Computed values

## Ga5NP4 (Imm2), using the Al5NP4 cell parameters
HSE06 results
computed energy gap: 1.09 eV

## VTiGe (Pnma), (100) slab, 13.2 Å thick film
rMS-RPBEl results
computed energy gap: 0.00 eV

## N2H8ReCl6 (Fm-3m)
HSE06 results
computed energy gap: 2.74 eV

## BaSi6N8 (Imm2)
GW (G₀W₀@r²SCAN) results
computed energy gap: 5.23 eV

## KIBr6 (P1)
HSE06 results
computed energy gap: 2.30 eV

## MnSrLi3N3 (R-3)
HSE06 results
computed energy gap: 2.67 eV
expt.: band gap = 1.11 eV (powder, diffuse reflectance)

## Ni4PdTi (F-43m)
r2SCAN results
computed energy gap: 0.00 eV

## YLaO2Te (I4mm)
HSE06 results
computed energy gap: 2.26 eV

## C18H13BrN2O2 (Pc)
r²SCAN+rVV10 results
computed energy gap: 2.04 eV

## CdBa2TeO6 (I4/m)
HSE06 results
computed energy gap: 3.02 eV
expt.: band gap = 3.3 eV (powder, diffuse reflectance)

## La2BaN2 (I4/mmm)
vdW-DF2 results
computed energy gap: 0.00 eV

## PuK2O3 (C2/m)
HSE06 results
computed energy gap: 2.73 eV